[r2SCAN+U] Rb3Co2O5 (space group P1): atomic volume = 22 Å3/atom
[r2SCAN] crystal of WSe₂ grown at anion share 0.3 and a temperature of 1000 °C, with niobium doping of 10^20.6 per cm³: log₁₀ of the hole density in cm⁻³ = 20.60, acceptor ionization energy = 0.0823 eV, thermodynamic supersaturation = -0.267 eV
[r2SCAN meta-GGA] Co3FeS4 (space group P-42m) (remark: the magnetic order is undecided): maximum on-site magnetic moment = 2.83 μB, saturation magnetisation μ_0M_s = 0.00 T, absolute spin polarisation at the Fermi level = 0.0 %
[r2SCAN meta-GGA] rhombohedral As₄Mn₅Na₂ (space group R3̄m, #166) (remark: the magnetic order is undecided): ferromagnetic stabilization energy relative to the lowest competing magnetic order = -315 meV per magnetic atom
[r2SCAN meta-GGA] MoAl (space group P4/nmm): density = 6.68 g/cc, E_hull (compound itself excluded from the hull) = 67 meV atom⁻¹, electronic DOS g(E_F) = 0.43 per eV per atom
[r2SCAN+rVV10] tetragonal HgInTe₄Tl (space group I4̄, #82): elastic shear modulus = 14 GPa, Young's modulus E = 36 GPa
[r2SCAN+rVV10] hexagonal GaNiZr (space group P6̄2m, #189): maximum plasma frequency = 4.83 eV, ω_p,max/ω_p,mid = 5.3
[GGA-PBEsol] rhombohedral C₂SiZr (space group R3m, #160), +0.75% uniaxial deformation along [0001]: mean transverse normal strain = -0.188 %
[GGA-PBEsol] CSiO4 (space group F-43m) (remark: doubtful): computed minimum direct band gap = 5.838 eV
[GGA-PBE] tetragonal MnNi₆Pd (space group P4/mmm, #123): N(E) within ~0.2 eV of E_F = 1.393 states/eV per atom, degree of spin polarisation around E_F = -30.02 %, largest local magnetic moment (spin contribution) = 3.010 μB
[r2SCAN meta-GGA] rhombohedral Ba₂Cd₉Zn₈ (space group R3̄m, #166): atomic volume = 21 Å3/atom
[r2SCAN meta-GGA] zuktamrurite (iron diphosphide): computed minimum direct band gap = 0.880 eV
[r2SCAN+U] monoclinic F₄LiMo (space group P2/c, #13): density = 4.24 g/cc
[r2SCAN meta-GGA] orthorhombic GeO₁₂V₅ (space group Cmmm, #65): atomic volume = 10 Å3/atom
[HSE06 hybrid DFT] cubic AgCl₆Cs₂Y (space group Fm3̄m, #225): computed minimum direct band gap = 5.72 eV
[GGA-PBEsol] zinc-blende ZnS (space group F-43m), +1.5% biaxial strain in the (001) plane: conduction-band effective mass = 0.17 m₀ [measured: unstrained ZnS (cubic, F-43m): electron mass 0.34 m_e]
[Tersoff (force field)] zincblende Si₀.₅Ge₀.₅, -1% (001) biaxial strain (remark: without LO-TO splitting): ω_max(Γ) = 456 cm^-1 [measured: Si0.5Ge0.5 (diamond-type random alloy, Fd-3m): highest zone-centre phonon 490 cm⁻¹ (film, 300 K, Raman scattering)]
[GGA-PBEsol] hexagonal tungsten mononitride (WN) (space group P6₃/mmc, #194): N(E) within ~0.4 eV of E_F = 0.331 states/eV per atom
[r2SCAN meta-GGA] orthorhombic Al₃Hf₂ (space group Fdd2, #43): density = 8.10 g/cc, E_hull (compound itself excluded from the hull) = 13 meV atom⁻¹, atomization energy per atom = 5.18 eV per atom, electronic DOS g(E_F) = 0.45 per eV per atom [measured: density 8.036 g/cm³ (X-ray)]
[r2SCAN meta-GGA] hexagonal LaMg₃Ru₂ (space group P6/mmm, #191): density = 5.64 g/cc, E_hull (compound itself excluded from the hull) = 260 meV atom⁻¹, atomization energy per atom = 3.54 eV per atom, electronic DOS g(E_F) = 0.74 per eV per atom
[r2SCAN meta-GGA] ZrPtSi (space group F-43m), temperature: 300: phonon thermal conductivity κ_ph in the direction where it is highest, from the Boltzmann equation with r2SCAN at room temperature = 15.17 W/(m·K), minimum principal component of κ_ph(300 K) from the BTE at the r²SCAN level = 15.17 W/(m·K), anisotropy factor κ_lat(max)/κ_lat(min) at room temperature from the BTE with the r2SCAN meta-GGA = 1.00, lattice contribution to the thermal conductivity at room temperature (directional average, single isotope per element, r2SCAN + BTE) = 15.52 W/(m·K), mean relative spectral width of the phonon modes at room temperature from Boltzmann transport theory at the r²SCAN level = 0.7 %, fraction of the phonon thermal conductivity carried by interband tunneling at room temperature (r2SCAN BTE) = 1 %
[r2SCAN+rVV10] trigonal copper(I) bromide (CuBr) (space group P3̄m1, #164): density = 5.50 g/cc, E_hull (compound itself excluded from the hull) = 42 meV atom⁻¹, atomization energy per atom = 3.12 eV per atom [measured: CuBr (F-43m): density 5 g/cm³, cohesive energy 2.9 eV per atom]
[GGA-PBEsol] rocksalt sodium chloride (space group Fm3̄m, #225): atomic volume = 22 Å3/atom [measured: volume 22.42 Å³/atom (295 K, diffraction)]
[r2SCAN meta-GGA] monoclinic BC₂PTh (space group C2, #5): total magnetic moment per atom = 0.0 μB per atom
[r2SCAN+rVV10] EuSe2 (space group I4/mcm): density = 6.72 g/cc, atomization energy per atom = 4.19 eV per atom, electronic DOS g(E_F) = 0.16 per eV per atom
[r2SCAN meta-GGA] tetragonal CoH₆LiMg (space group P4/nmm, #129): density = 2.48 g/cc, atomization energy per atom = 2.79 eV per atom
[r2SCAN+rVV10] trigonal Cl₃CsHg (space group P3₂21, #154): atomic volume = 31 Å3/atom [measured: Cl3CsHg (P21/c): volume 31.11 Å³/atom (diffraction)]
[r2SCAN+rVV10] tetragonal BrClRb (space group I4/mmm, #139): total magnetic moment per atom = 0.0 μB per atom
[HSE06 hybrid DFT] sphalerite zinc selenide: computed minimum direct band gap = 2.33 eV, density = 5.17 g/cc, E_hull (compound itself excluded from the hull) = -540 meV atom⁻¹ [measured: band gap 2.58 eV (sphalerite, at Γ), density 5.26 g/cm³ (theoretical density)]
[r2SCAN meta-GGA] corundum-type Mg₄O₉Ta₂: density = 6.22 g/cc, E_hull (compound itself excluded from the hull) = -26 meV atom⁻¹, atomization energy per atom = 6.31 eV per atom
[r2SCAN meta-GGA] rhombohedral Cu₂Se₄SnSr₂ (space group R3̄m, #166): density = 5.51 g/cc, E_hull (compound itself excluded from the hull) = 93 meV atom⁻¹, atomization energy per atom = 3.88 eV per atom
[r2SCAN meta-GGA] antiperovskite CCdNi₃ (space group Pm3̄m, #221): room-temperature resistivity = 93 micro-ohm cm